{"formula": "zinc-blende ZnS", "case": "+3% strain applied along the [001] axis", "xc": "GGA-PBEsol", "remark": "without LO-TO splitting", "highest phonon wavenumber at q = 0 (without LO–TO splitting) [cm^-1]": 278, "experimental value": "unstrained ZnS (F-43m): highest zone-centre phonon 278 cm⁻¹ (at 16 K, by Raman scattering)"}
{"formula": "chalcopyrite copper aluminum ditelluride", "xc": "GGA-PBEsol", "remark": "without LO-TO splitting", "highest phonon wavenumber at q = 0 (without LO–TO splitting) [cm^-1]": 315}
{"formula": "tetragonal ScCsO2", "sg": "I-42d", "xc": "GGA-PBEsol", "remark": "without LO-TO splitting", "highest phonon wavenumber at q = 0 (without LO–TO splitting) [cm^-1]": 745}
{"formula": "hexagonal BaNdO4B", "sg": "P-62m", "xc": "r²SCAN", "remark": "without LO-TO splitting", "highest phonon wavenumber at q = 0 (without LO–TO splitting) [cm^-1]": 1351}
{"formula": "tetragonal Al4AsBi3", "sg": "P-4m2", "xc": "GGA-PBEsol", "remark": "without LO-TO splitting", "highest phonon wavenumber at q = 0 (without LO–TO splitting) [cm^-1]": 321}
{"formula": "tetragonal LuNbO4 (lutetium niobate)", "sg": "I41/amd", "xc": "GGA-PBEsol", "remark": "without LO-TO splitting", "highest phonon wavenumber at q = 0 (without LO–TO splitting) [cm^-1]": 907}
{"formula": "α-lithium iodate", "xc": "PET-OMAD-S (machine-learned potential)", "remark": "without LO-TO splitting", "highest phonon wavenumber at q = 0 (without LO–TO splitting) [cm^-1]": 731, "experimental value": "highest zone-centre phonon 848 cm⁻¹ (single crystal, E1 polar mode, Raman)"}
{"formula": "hexagonal SnInAu2", "sg": "P-6m2", "xc": "MACE-MPA-0 (machine-learned potential)", "remark": "without LO-TO splitting", "highest phonon wavenumber at q = 0 (without LO–TO splitting) [cm^-1]": 145}
{"formula": "tetragonal CdCuKS2", "sg": "I-4m2", "xc": "r²SCAN", "remark": "without LO-TO splitting", "highest phonon wavenumber at q = 0 (without LO–TO splitting) [cm^-1]": 272}
{"formula": "B2 YMg", "sg": "Pm-3m", "case": "+2.4% strain applied along the [110] axis", "xc": "CHGNet 0.3.0 (machine-learned potential)", "remark": "without LO-TO splitting", "highest phonon wavenumber at q = 0 (without LO–TO splitting) [cm^-1]": 170}
{"formula": "CsLu(CO3)2", "sg": "P-4m2", "xc": "HSE", "remark": "without LO-TO splitting", "highest phonon wavenumber at q = 0 (without LO–TO splitting) [cm^-1]": 1588}
{"formula": "tetragonal Al2GaNAs2", "sg": "I-4m2", "xc": "GGA-PBEsol", "remark": "without LO-TO splitting", "highest phonon wavenumber at q = 0 (without LO–TO splitting) [cm^-1]": 461}
{"formula": "trigonal In2CuAg", "sg": "P3m1", "xc": "SevenNet-0 (machine-learned potential)", "remark": "without LO-TO splitting", "highest phonon wavenumber at q = 0 (without LO–TO splitting) [cm^-1]": 166}
{"formula": "orthorhombic AgMo", "sg": "Pmma", "xc": "PW91", "remark": "without LO-TO splitting", "highest phonon wavenumber at q = 0 (without LO–TO splitting) [cm^-1]": 204}
{"formula": "Cs2ZrI6", "sg": "Fm-3m", "xc": "r²SCAN", "remark": "without LO-TO splitting", "highest phonon wavenumber at q = 0 (without LO–TO splitting) [cm^-1]": 179}
{"formula": "cubic AlRu2Nb", "sg": "Fm-3m", "case": "at p = 3 GPa", "xc": "GGA-PBEsol", "remark": "without LO-TO splitting", "highest phonon wavenumber at q = 0 (without LO–TO splitting) [cm^-1]": 315}
{"formula": "trigonal Bi2O3 (bismuth oxide)", "sg": "P-3m1", "xc": "r2SCAN+rVV10", "remark": "without LO-TO splitting", "highest phonon wavenumber at q = 0 (without LO–TO splitting) [cm^-1]": 433}
{"formula": "Ra2CaBr6", "sg": "P-62m", "xc": "r2SCAN+rVV10", "remark": "without LO-TO splitting", "highest phonon wavenumber at q = 0 (without LO–TO splitting) [cm^-1]": 150}
{"formula": "fluorite-type SrCl2", "sg": "Fm-3m", "xc": "DFT-LDA", "remark": "without LO-TO splitting", "highest phonon wavenumber at q = 0 (without LO–TO splitting) [cm^-1]": 192}
{"formula": "trigonal Pt2Si3", "sg": "P-3m1", "xc": "GGA-PBE", "remark": "without LO-TO splitting", "highest phonon wavenumber at q = 0 (without LO–TO splitting) [cm^-1]": 315}
{"formula": "rhombohedral RbO3Cl", "sg": "R3m", "xc": "GGA-PBEsol", "remark": "without LO-TO splitting", "highest phonon wavenumber at q = 0 (without LO–TO splitting) [cm^-1]": 899}
{"formula": "Heusler SnNi2Li", "xc": "PET-OMAD-S (machine-learned potential)", "remark": "without LO-TO splitting", "highest phonon wavenumber at q = 0 (without LO–TO splitting) [cm^-1]": 412}
{"formula": "orthorhombic Ga7P6As", "sg": "Imm2", "xc": "GFN1-xTB (tight binding)", "remark": "without LO-TO splitting", "highest phonon wavenumber at q = 0 (without LO–TO splitting) [cm^-1]": 341}
{"formula": "Al2PAs", "sg": "P3m1", "case": "+2.4% biaxial strain in the (11-20) plane", "xc": "GGA-PBEsol", "remark": "without LO-TO splitting", "highest phonon wavenumber at q = 0 (without LO–TO splitting) [cm^-1]": 397}
{"formula": "cubic Li2NaSb", "sg": "Fm-3m", "xc": "r2SCAN+rVV10", "remark": "without LO-TO splitting", "highest phonon wavenumber at q = 0 (without LO–TO splitting) [cm^-1]": 306}
{"formula": "rhombohedral GaSbO3", "sg": "R3m", "xc": "r2SCAN+rVV10", "remark": "without LO-TO splitting", "highest phonon wavenumber at q = 0 (without LO–TO splitting) [cm^-1]": 692}
{"formula": "AlB2-type ScB2", "sg": "P6/mmm", "xc": "PET-OMAD-S (machine-learned potential)", "remark": "without LO-TO splitting", "highest phonon wavenumber at q = 0 (without LO–TO splitting) [cm^-1]": 766}
{"formula": "trigonal Nb4Si2CN", "sg": "P-3m1", "xc": "r²SCAN", "remark": "without LO-TO splitting", "highest phonon wavenumber at q = 0 (without LO–TO splitting) [cm^-1]": 589}
{"formula": "rock-salt rubidium chloride", "sg": "Fm-3m", "case": "at p = 2 GPa", "xc": "PET-OMAD-S (machine-learned potential)", "remark": "without LO-TO splitting", "highest phonon wavenumber at q = 0 (without LO–TO splitting) [cm^-1]": 141, "experimental value": "RbCl (Fm-3m): highest zone-centre phonon 118 cm⁻¹ (film, far-infrared transmission)"}
{"formula": "hexagonal Ga2Y", "sg": "P6/mmm", "case": "-2.25% (11-20) biaxial strain, out-of-plane dimension fixed", "xc": "GGA-PBEsol", "remark": "without LO-TO splitting", "highest phonon wavenumber at q = 0 (without LO–TO splitting) [cm^-1]": 294}
{"formula": "orthorhombic GeSe (germanium selenide)", "sg": "Cmcm", "xc": "r2SCAN+rVV10", "remark": "without LO-TO splitting", "highest phonon wavenumber at q = 0 (without LO–TO splitting) [cm^-1]": 216, "experimental value": "GeSe (gamma, hexagonal layered, P63mc): highest zone-centre phonon 269 cm⁻¹ (Raman spectroscopy)"}
{"formula": "Ba2MgF6", "sg": "I4/mmm", "xc": "r2SCAN+rVV10", "remark": "without LO-TO splitting", "highest phonon wavenumber at q = 0 (without LO–TO splitting) [cm^-1]": 561}